Experimental results

compound, source, unit cell volume [Å³]
"Na3KAl4Si4O16 (nepheline, P63, Z = 2, natural, K site 30% vacant, X-ray diffraction)", experimental, 729
"Sr2ZnSi2O7 (P-421m, 24 atoms per cell, single crystal, single-crystal X-ray diffraction)", experimental, 325
"YFe4Al8 (CeMn4Al8 type (ordered ThMn12), I4/mmm, Z = 2, X-ray diffraction)", experimental, 383
"Tb4Ir7Ge6 (U4Re7Si6 type, Im-3m, Z = 2)", experimental, 581
"Zn3N2 (anti-Mn2O3 type, Ia-3, 80 atoms per cell)", experimental, 935
"Al4Ba (tetragonal, I4/mmm, Z = 2)", experimental, 230
"Bi2Se3 (rhombohedral, quintuple-layer structure, R-3m, hexagonal axes, Z = 3, single crystal, hexagonal setting, X-ray diffraction)", experimental, 422
"BaCo2P2 (ThCr2Si2 type, I4/mmm, 10 atoms per cell, polycrystal, powder XRD Rietveld)", experimental, 180
"RbErO2 (α-NaFeO2 type, R-3m, hexagonal axes, 12 atoms per cell)", experimental, 200
"Zr3Si2 (U3Si2 type, P4/mbm, Z = 2)", experimental, 186
"RuS2 (pyrite, Pa-3, 12 atoms per cell)", experimental, 176
"SmBi2O4Cl (P4/mmm, Z = 1)", experimental, 135
"FeGe2 (CuAl2 type, I4/mcm, 12 atoms per cell, neutron diffraction)", experimental, 173
"La (β, fcc, Fm-3m, 4 atoms per cell)", experimental, 148
"Na3Li3In2F12 (garnet, Ia-3d, 160 atoms per cell)", experimental, 2040
"AlPO4 (berlinite, P3121, Z = 3)", experimental, 232